According to hybrid DFT (HSE06), Hf2Al (Cmcm) has a formation energy of -0.2 eV per atom.
At the r2SCAN+U shifted to the HSE06 gap level, CoBa2F6 (C2/m) shows a refractive index at 589 nm nearly normal to the bc plane of 1.57, a n (E ∥ b, λ = 589 nm) of 1.57 and a refractive index at 589 nm at 8° to the c axis of 1.58.
According to r2SCAN+D4+SOC, Te4AsP3Se2 (Cm) has an average volume per atom of 26 A^3/atom.
According to DFT (r2SCAN), CuRhCa4 (C2/c) has an average volume per atom of 28 A^3/atom.
According to r2SCAN+rVV10, BiSb2Te3 (P-3m1) has a spectral reflectance R(λ) at 450 nm of 75 %, a spectral reflectance R(λ) at 550 nm of 71 %, a spectral reflectance R(λ) at 633 nm of 69 % and a spectral reflectance R(λ) at 650 nm of 68 %.
According to DFT (r2SCAN), Al7InN8 (Cm) (at 300 kelvin) has an a-axis lattice thermal conductivity of 83 W m-1 K-1, a κ_L,b of 93 W m-1 K-1 and a phonon thermal conductivity parallel to c of 89 W m-1 K-1.
At the hybrid DFT (HSE06) level, Chevrel-phase Mo6SnS8 shows a calculated band gap of 0.0 eV. As measured, Mo6SnS8 (R-3) has a band gap of 0 eV (a metal, no gap).
According to DFT (r2SCAN), Sc4Cu2ZnAl (R-3m) has a formation energy of -0.3 eV per atom.
According to DFT (r2SCAN), InCa3Na3P4 (P63mc) has a magnitude of the Ca quadrupole coupling constant of 0.753 MHz, a Ca NQR frequency ν_NQR (highest line) of 0.155 MHz, an EFG V_zz (In) of 3.84 ×10²¹ V/m², an EFG asymmetry parameter η at the In site of 0.00, a magnitude of the In quadrupole coupling constant of 71.7 MHz and an In NQR frequency ν_NQR (highest line) of 11.9 MHz.
According to r2SCAN+rVV10, MgAsS3 (C2/m) (at 600 kelvin) has a lattice thermal conductivity κ_L of 3.3 W m-1 K-1, a lattice thermal conductivity without isotope scattering of 3.3 W m-1 K-1, a κ_L at 100 nm grain size of 2.4 W m-1 K-1, a phonon thermal diffusivity D_ph of 1.8 mm²/s, an isochoric volumetric heat capacity of 1.84 MJ/(m³ K) and an anharmonic phonon line width in % of frequency (heat-capacity-weighted average) of 3.4.
At the DFT (r2SCAN) level, NbAgLi2S4 (Pmn21) shows an electron effective mass of 2.80 m_e.
According to r2SCAN+U, IrCr2FeO8 (Cmmm) has a calculated band gap of 0.0 eV.
According to r2SCAN+rVV10, ScCuSrTeSe2 (Cmcm) (remark: has imaginary modes) has a most negative vibrational frequency of the lattice of -27 cm-1, a maximum phonon wavenumber of 261 cm-1 and a maximum longitudinal phonon frequency at the Gamma point of 261 cm-1.
According to DFT (r2SCAN), Mn4WNb5 (P4/mmm) has a CIE L* of 83, a redness (a*) of 0.00, a CIELAB b* of 1 and a C* (CIELAB color) of 1.
At the DFT (r2SCAN) level, Hf3Tb4O12 (P-1) shows a ρ_calc of 9.06 g/cm3 and an energy relative to competing phases of 13 meV/atom.
At the DFT-PBEsol level, NiCoFeMn (R3m) (+4.5% biaxial (0001) strain at constant perpendicular cell length) shows a calculated band gap of 0.0 eV.
At the DFT (r2SCAN) level, IrIn2BiO8 (Cmmm) shows a formation energy of -1.3 eV per atom.
At the DFT (r2SCAN) level, C9H9ClO3 (P21) shows an electronic band gap at the r2SCAN level without SOC of 3.40 eV.
According to DFT (r2SCAN), LaNi5Zn7 (Imm2) has a formation energy of -0.3 eV per atom.
At the DFT (r2SCAN) level, TcMgCeN3 (P21/m) shows an E_above_hull of 73 meV/atom, an atomisation energy per atom of 5.35 eV per atom and a ρ_calc of 6.96 g/cm3.
According to r2SCAN+rVV10 with HSE06 band edges, F on Te's site in CuInTe2 (I-42d) (in the growth that favours it most) has an energy of defect formation with the Fermi level at the gap centre of 1.83 eV.
According to DFT (r2SCAN), Pd17La7P12 (C2/m) has a modulus of rigidity (G) of 49.3 GPa, an elastic modulus (E) of 132 GPa, a Poisson's ratio of 0.33, a ρ_calc of 8.15 g/cm3, a hydrostatic bulk modulus of 133 GPa and a universal anisotropy of 0.11.
According to DFT (r2SCAN), anti-ReO3 Cu3N (at 300 kelvin) has a percentage ratio of third-order to harmonic forces under classical thermal sampling of 21, a percentage contribution of four-phonon processes to the scattering of heat-carrying phonons of 22 and a percentage contribution of tunneling to thermal conductivity of 2.
At the DFT (r2SCAN) level, LiCu2AsSe4 (I-42m) shows a barycentre of the filled part of the Se 4p band referenced to the valence band edge E_v of -3.44 eV.